DFT results

Calculations on BaMg2F7 [Cmmm, No. 65] with DFT-r2SCAN yield a calculated E_gap of 0.53 eV.
With M11, we obtain for Cd5Mg3S7Te [Cm, No. 8] a calculated E_gap of 6.95 eV.
Calculations on CsRb3K2I6 [C2/m, No. 12] with r²SCAN+rVV10 yield a calculated E_gap of 4.43 eV.
Calculations on GdNi4Ga2Al [R-3m] with DFT-HSE06 yield a calculated E_gap of 0.00 eV.
Calculations on pseudocubic cadmium indium selenide with DFT-HSE06 yield a calculated E_gap of 1.82 eV. In experiments on CdIn2Se4 (P-42m), the band gap is 1.55 eV (α, indirect, photoconductivity).
With DFT-HSE06, we obtain for BaSc2Sb2O [P4/mmm, No. 123] a calculated E_gap of 0.00 eV.
Calculations on MgSnN2 [R3m] with MGGAC yield a calculated E_gap of 0.28 eV. Experimentally, MgSnN2 (alloy, Fm-3m) has a band gap of 2.3 eV.
Calculations on AlB3N4 [P-4m2] with BLYP yield a calculated E_gap of 3.73 eV.